Computed values

Q: What does r²SCAN give for tetragonal Be2PAt [I-42d, no. 122] (remark: without LO-TO splitting)?
A: The highest Γ-point phonon frequency is 672 cm^-1.

Q: What does r2SCAN+D3(BJ) give for monoclinic indium monoselenide (InSe) [C2/m, no. 12] (under biaxial strain of +0.75% in the (100) plane) (remark: doubtful: it relaxed to a cell whose proportions differ from the given one's by over 8%; without LO-TO splitting)?
A: The highest Γ-point phonon frequency is 221 cm^-1.
When unstrained InSe (gamma (layered), R3m) is measured, the highest zone-centre phonon is 227 cm⁻¹ (Raman).

Task: estimate the HSE06 result for tetragonal Nb6WPd [I4/mmm, no. 139] (remark: without LO-TO splitting).
Answer: highest Γ-point phonon frequency 248 cm^-1

Task: estimate the r²SCAN result for hexagonal Ba3NdRu2O9 [P6_3/m, no. 176] (remark: without LO-TO splitting).
Answer: highest Γ-point phonon frequency 788 cm^-1